1. FeSb₃P₄O₁₆ in Pm: HSE theoretical energy band gap 1.90 eV
2. Fe₃CaSi₄O₁₂ in C2: HSE theoretical energy band gap 3.16 eV
3. magnesium copper phosphide MgCuP in P4/nmm: HSE theoretical energy band gap 0.67 eV
4. CuNi2S4 in Fd-3m: HSE theoretical energy band gap 0.00 eV
5. europium ytterbium copper antimonide EuYbCu₂Sb₂ in P3̄m1: r²SCAN theoretical energy band gap 0.00 eV
6. calcium lead selenide CaPbSe₂ in P4/mmm, keeping the SrPbSe₂ lattice: HSE theoretical energy band gap 1.33 eV
7. CdCl2-type CoCl₂, using the Hubbard-U-corrected r2SCAN-rVV10 structure: HSE theoretical energy band gap 4.25 eV [measured: optical gap 3.35 eV (single crystal, charge-transfer absorption edge)]
8. In₂NAs in R3m, keeping the In₂NP lattice: HSE03 theoretical energy band gap 0.00 eV
9. CdBeTe2 in I-42d: HSE theoretical energy band gap 2.73 eV
10. TmO₂H in P2₁/m: HSE (remark: 4f levels left out) theoretical energy band gap 5.78 eV
11. lithium cobalt iron oxide Li₃Co₃FeO₈ in C2/m: HSE theoretical energy band gap 2.70 eV
12. AgSrSbSe₃ in P2₁/m: HSE theoretical energy band gap 1.31 eV
13. Y3Ag2Ga in P4/mmm: DFT-LDA theoretical energy band gap 0.00 eV
14. nickel germanide Ni₃Ge₄ in C2/m: HSE theoretical energy band gap 0.00 eV
15. CsTiP2S8 in Cc: HSE theoretical energy band gap 2.43 eV
16. LaCu2InGe in P4/nmm: r²SCAN theoretical energy band gap 0.00 eV
17. C₁₀H₈N₃O₆V in C2: RS-DDH theoretical energy band gap 5.47 eV
18. calcium lead telluride CaPb₂Te₃ in Immm: evGW@r2SCAN theoretical energy band gap 1.57 eV
19. thallium calcium uranium selenide Tl₂Ca₂USe₆ in C2/m: r2SCAN+rVV10 theoretical energy band gap 0.91 eV
20. La₃NTeSe in P2₁/m: r2SCAN+rVV10 theoretical energy band gap 0.00 eV
21. SrMgMnP₂O₈ in P1̄: r2SCAN+U theoretical energy band gap 4.24 eV
22. Ge₁₁Sn₅ in P3m1: BLYP theoretical energy band gap 0.00 eV
23. indium niobium oxide InNbO₃ in P4mm: HSE theoretical energy band gap 1.95 eV
24. lanthanum copper arsenide La₄Cu₅As₈ in Amm2: r²SCAN theoretical energy band gap 0.00 eV